{"formula": "SrCaRu4As4", "sg": "Cmmm", "xc": "r2SCAN", "theoretical band gap [eV]": 0.00}
{"formula": "CuNaAs", "sg": "P4/nmm, #129", "xc": "r2SCAN", "theoretical band gap [eV]": 0.00}
{"formula": "ZrP2O6", "sg": "R-3, #148", "xc": "HSE06", "theoretical band gap [eV]": 5.79}
{"formula": "SrGeI4", "sg": "P21/m", "xc": "DD-r2SCANH with spin-orbit coupling", "theoretical band gap [eV]": 3.47}
{"formula": "RaIBr", "sg": "Pnma, #62", "xc": "HSE06 with spin-orbit coupling", "theoretical band gap [eV]": 4.37}
{"formula": "Al3AgNa2O6", "sg": "C2/m, #12", "case": "ordering with C2/m symmetry, 67% of pairs unlike", "xc": "r2SCANh", "theoretical band gap [eV]": 3.68}
{"formula": "TaOCl3", "sg": "Immm, #71", "xc": "HSE06", "theoretical band gap [eV]": 4.15}
{"formula": "AlKO2", "sg": "I-42d, #122", "xc": "r2SCAN", "theoretical band gap [eV]": 4.86}
{"formula": "Pt2AgTi", "sg": "P-6m2, #187", "xc": "PBEsol", "theoretical band gap [eV]": 0.00}
{"formula": "SnTl4Te3", "sg": "I4/mcm, #140", "case": "start: r²SCAN", "xc": "GW (G0W0 from r2SCAN)", "theoretical band gap [eV]": 0.42}
{"formula": "rutile GeO2", "sg": "P42/mnm, #136", "case": "at a pressure of 4 GPa", "expt.": "GeO2 (rutile, P42/mnm) at ambient pressure: band gap 4.6 eV (single crystal, spectroscopic ellipsometry)", "xc": "PBEsol", "theoretical band gap [eV]": 1.76}
{"formula": "Ga2GeTe", "sg": "Pmc21, #26", "xc": "HSE06", "theoretical band gap [eV]": 0.91}